Formula & Space group & Case & Theory & Remark & Result & expt. \\
\hline
Nd3Cu4Sn4 & Immm & - & DFT (r2SCAN) & - & V/N 21.8 Å3/atom & - \\
GeS & P212121 & - & DFT (r2SCAN) & - & clamped-ion dielectric permittivity ε(∞) 9.06; phonon contribution to the static permittivity 8.13; RI 3.01; birefringence Δn 0.053; sub-bandgap reflectance 0.251; electronic dipole polarizability 8.06 Å³ per formula unit & GeS (Pnma): electronic permittivity = 14.8 (along c), refractive index = 3.5 (single crystal, 298 K, zero-frequency limit, electronic part only) \\
trigonal ordered Mg0.5Cd0.5Mn2Te3 & P3m1 & - & PBEsol+SOC & not the ground state & magnetic moment 1.66 μB per atom & - \\
Rh2Au3Zn4 & P-3m1 & (11-20) surface, 8.6 Å film & hybrid DFT (HSE06) & - & vacuum work function 4.68 eV & - \\
orthorhombic Ag3 La2 Zn1 & Pmm2 & - & DFT (r2SCAN) & - & electron occupation of the 5d subshell per lanthanum atom 2.4; occupied La 5d band centre relative to EF -1.96 eV; electron occupation of the 4f subshell per lanthanum atom 0.2; occupied La 4f band centre relative to EF -1.59 eV; electron occupation of the 4d subshell per silver atom 9.8; occupied Ag 4d band centre relative to EF -5.13 eV & - \\
tetragonal Au1 In1 Pd2 & P4mm & - & HISS+SOC & - & V/N 16.9 Å3/atom & - \\
zinc-blende ZnS & F-43m & Ag on Zn's site next to Al on Zn's site & hybrid DFT (HSE06) & - & binding energy (Ag_Zn[0] + Al_Zn[+1] → (Ag_Zn–Al_Zn)[+1], isolated defects minus complex) 0.15 eV; binding energy (Ag_Zn[-1] + Al_Zn[+1] → (Ag_Zn–Al_Zn)[0], isolated defects minus complex) 0.50 eV & - \\
tetragonal Al1 Bi1 O3 & P4mm & - & DFT (r2SCAN) & has imaginary modes & largest imaginary phonon frequency -41 cm^-1; frequency of the highest phonon mode 804 cm^-1; highest LO phonon frequency at Γ 781 cm^-1 & - \\
trigonal O6 Sn1 Sr1 Te1 & P312 & - & hybrid DFT (HSE06) & - & calculated minimum direct energy gap 4.72 eV; calculated band gap including spin-orbit coupling 4.59 eV; calculated lowest direct bandgap including spin-orbit interaction 4.72 eV & - \\
Ca2PdSi3 & P6/mmm & - & DFT (r2SCAN) & - & plasma energy 3.26 eV; Fermi velocity vF (rms) 5.95 ×10⁵ m/s; product of resistivity and mean free path 29.0 ×10⁻¹⁶ Ω m²; minimum plasma energy ħω_p 2.89 eV; maximum plasma frequency 3.88 eV; ρλ along the most favorable axis 19.1 ×10⁻¹⁶ Ω m² & - \\
P6_322 BaAl2O4(0001) with a P6_3mc BeO(10-10) overlayer & - & - & r2SCAN+rVV10 & - & W_sep 2.45 J/m2; shortest interfacial contact distance 1.63 angstrom; interfacial dipole shift 1.32 eV & - \\
tetragonal Ti8 W7 & P4_2/mnm & - & DFT (r2SCAN) & - & minimum coincidence cell area A_min on AlN(0001) for misfit up to 2% 217 Å² & - \\
rhombohedral B4 Fe3 O12 Pr1 & R32 & - & r2SCAN+U & - & bulk modulus B 177 GPa & - \\
Tl2YScS4 & P2/m & - & r2SCAN+rVV10 & - & energy offset between the first and second valence bands 0.94 eV & - \\
η-UO3 & - & temperature: 300 K & DFT (r2SCAN) & - & frequency ω at which the normalized cumulative κL of 100 nm grains reaches 50% 60 cm^-1; frequency ω at which the normalized cumulative κL of 100 nm grains reaches 90% 331 cm^-1 & - \\
Pa3NpN7 & Cmcm & - & DFT (r2SCAN) & - & V/N 14.1 Å3/atom & - \\
MnNbF6 & P-1 & (110) surface, ending in F over 2 F, from the bulk band edges & hybrid DFT (HSE06) & - & surface electron affinity (EA) 3.88 eV & - \\
a-La0.61Ti0.39O1.695 & - & - & r2SCAN+rVV10 & a learned potential made the glass & cv (harmonic, 100 K) 0.188 kJ/(kg K); cv (harmonic, 150 K) 0.274 kJ/(kg K); cv (harmonic, 200 K) 0.335 kJ/(kg K); cv (harmonic, 250 K) 0.378 kJ/(kg K); cv (harmonic, 300 K) 0.409 kJ/(kg K); cv (harmonic, 400 K) 0.447 kJ/(kg K) & - \\
monoclinic Ca3 Cr2 O8 & C2 & - & r2SCAN+U & - & Curie temp. 28 K; molecular-field ordering temperature 47 K; Weiss temperature 47 K; spin-wave bandwidth 42 meV; Dsw 63 meV Å²; micromagnetic exchange constant 0.31 pJ/m & - \\
orthorhombic Ca3 O4 Zn1 & Cmmm & -2.4% strain along [001], no Poisson relaxation & DFT (PBEsol) & - & lowest optical phonon frequency at Γ (imaginary shown as negative) -48.93 cm^-1; ⟨ε∞⟩ 4.243; long-wavelength refractive index n∞ averaged over polarisation directions 2.060 & - \\
orthorhombic Ba1 Cu1 In1 S3 & Cmcm & - & DFT (r2SCAN) & - & ρ 5.136 g/cm^3; avg. NN distance rNN 2.530 angstrom; lattice parameter a 3.962 angstrom; b-axis lattice constant 13.20 angstrom; cell length c 10.19 angstrom; ⟨dNN⟩ (In site, 6-fold coordination) 2.670 angstrom & - \\
monoclinic Ba1 O5 Se2 & C2/c & two-dimensional (2D) nanosheet, 2-layer & HSE06+D3 & - & energy of cleavage 0.25 J/m2 & - \\
BaYF5 & C2/c & electrons & r2SCAN with spin–orbit coupling & - & Seebeck coefficient (1e+18 cm⁻³ doping, 300 K) -723 uV/K; Seebeck coefficient (1e+19 cm⁻³ doping, 300 K) -525 uV/K; Seebeck coefficient (1e+20 cm⁻³ doping, 300 K) -327 uV/K; Seebeck coefficient (1e+21 cm⁻³ doping, 300 K) -133 uV/K & - \\
cubic Cl2 Hg3 Te2 & I2_13 & - & r2SCAN+rVV10 & - & B/G ratio 2.81; longitudinal elastic wave velocity (vl) 2.19 km/s; speed of sound (transverse waves) 1.08 km/s; average sound speed v_avg 1.21 km/s; T_Debye 117 K; minimum lattice contribution to the thermal conductivity 0.26 W m⁻¹ K⁻¹ & - \\